DFT results

r2SCAN run on Fe2VSi (Fm-3m) finished: density = 7.10 g/cm³, energy above competing phases = -21 meV/atom, cohesive energy = 5.03 eV/atom, states at Fermi level = 0.36 per eV per atom
MACE-MPA-0+D3(BJ) (machine-learned potential) run on zincblende CdSe (F-43m) finished: volume = 28.9 Å³/atom; vs experiment: CdSe (P63mc): volume = 28.05 Å³/atom (diffraction)
PBE run on CaCN2 (R-3m), ε_biax = +1.6% in the (0001) plane finished: volume = 15.2 Å³/atom; vs experiment: unstrained CaCN2 (R-3m): volume = 14.54 Å³/atom (diffraction)
r²SCAN+rVV10 run on CsSrI3 (Pnma) finished: density = 4.35 g/cm³, cohesive energy = 3.33 eV/atom; vs experiment: CsSrI3 (Cmcm): density = 4.25 g/cm³ (single crystal, Eu-doped)
r²SCAN+rVV10 run on alpha-GeSe (Pnma) finished: density = 5.37 g/cm³, cohesive energy = 3.60 eV/atom; vs experiment: density = 5.52 g/cm³ (orthorhombic), cohesive energy = 642 kJ/mol (heats of formation)
revPBE+D3(BJ) run on wurtzite ZnS, ε_biax = +1% in the (0001) plane finished: calculated smallest direct gap = 2.579 eV; vs experiment: unstrained ZnS (2H, P63mc): band gap = 3.89 eV
SCAN run on Ba2SeO (P4/mmm) (remark: doubtful) finished: hole mass (harmonic mean over directions) = 1.149 m_e
r²SCAN+U run on Sr2Fe2W2O11 (R32) finished: density = 4.62 g/cm³, energy above competing phases = 203 meV/atom
PET-OMAD-S (machine-learned potential) run on B2 MgAg (Pm-3m), ε_biax = +0.8% in the (110) plane finished: volume = 17.8 Å³/atom; vs experiment: unstrained MgAg (Pm-3m): volume = 16.85 Å³/atom (diffraction)
PBEsol run on cassiterite (SnO2), ε_biax = -1.5% in the (001) plane (remark: without LO-TO splitting) finished: highest zone-center phonon frequency = 758 cm-1; vs experiment: unstrained SnO2 (rutile, P42/mnm): highest zone-centre phonon = 777 cm⁻¹ (single crystal, B2g mode)
PBEsol run on TiRuCN (P3m1) (remark: without LO-TO splitting) finished: highest zone-center phonon frequency = 700 cm-1
DD-r²SCANH with spin-orbit coupling run on HgSc2O4 (Fd-3m) finished: calculated band gap = 3.53 eV